DFT results

With r²SCAN, we obtain for ZrAgSn (Pnma, orthorhombic) an energy of formation of -0.3 eV/atom.
Calculations on SnGeS3 (P21/c, monoclinic) with HSE06 yield a volume of 28 Å³/atom. In the lab, SnGeS3 (P21/c) shows a volume of 24.47 Å³/atom (diffraction).
Calculations on orthorhombic Ca3VN3(001) grown on cubic AlP(110) with r²SCAN+rVV10 yield a work of separation of 1.55 J/m², a shortest distance across of 1.89 Å and an interface dipole of -1.74 eV.
With r²SCAN+rVV10, we obtain for cubic Fe(110) grown on tetragonal NbAs(001) a shortest distance across of 2.55 Å.